{"formula": "Li3RhH4", "sg": "#63", "xc": "r²SCAN", "volume [Å³/atom]": 9}
{"formula": "AlTiO3", "sg": "R32", "case": "no spin", "xc": "r²SCAN", "volume [Å³/atom]": 9}
{"formula": "GeC", "sg": "#166", "xc": "PET-MAD-S 1.6 (machine-learned potential)", "volume [Å³/atom]": 12}
{"formula": "ferroelectric NaNO2", "xc": "r²SCAN", "volume [Å³/atom]": 13, "experiment": "volume 13.83 Å³/atom (diffraction)"}
{"formula": "PbBr2", "sg": "P21/m", "xc": "HSEsol", "volume [Å³/atom]": 33, "experiment": "PbBr2 (Pnma): volume 30.32 Å³/atom (diffraction)"}
{"formula": "Sc2CF2", "sg": "#186", "xc": "r²SCAN+rVV10", "volume [Å³/atom]": 13}
{"formula": "NaLi2Sn2", "sg": "#139", "xc": "r²SCAN", "volume [Å³/atom]": 21}
{"formula": "Li3Fe2Si2O8", "sg": "#1", "xc": "r²SCAN+U", "volume [Å³/atom]": 11}